* MnZnGa (P4/nmm): r2SCAN volume 15 Å³/atom
* Co-Ni-Fe compound CoNiFe6 (Cmmm): MEAM (force field) volume 12 Å³/atom
* Ga3AlPAs3 (P3m1), ε_biax = +1% in the (10-10) plane: CHGNet 0.3.0 (machine-learned potential) volume 23 Å³/atom
* Bi3TeSe6 (P21/m): r2SCAN+rVV10 volume 30 Å³/atom
* Lu6As2PSb3 (C2/m): HSE12 volume 25 Å³/atom
* silver bismuth sulfide AgBiS (Pnma): r2SCAN volume 28 Å³/atom
* Au-In-Bi compound AuInBi (P6_3mc): r2SCAN+rVV10 volume 26 Å³/atom
* Sm2Ti2O5S2 (I4/mmm): optB88-vdW volume 15 Å³/atom [expt.: volume 15.22 Å³/atom (diffraction)]
* La4InTe2Se (P2/m): r2SCAN+rVV10 volume 33 Å³/atom
* MgRu3Sb3 (Ia-3d): r2SCAN+rVV10 volume 18 Å³/atom
* LuHOSe (P2_1/m): MACE-MPA-0 (machine-learned potential) volume 16 Å³/atom
* TaNb5C6 (R32), -1.5% biaxial strain in the (0001) plane: r2SCAN volume 13 Å³/atom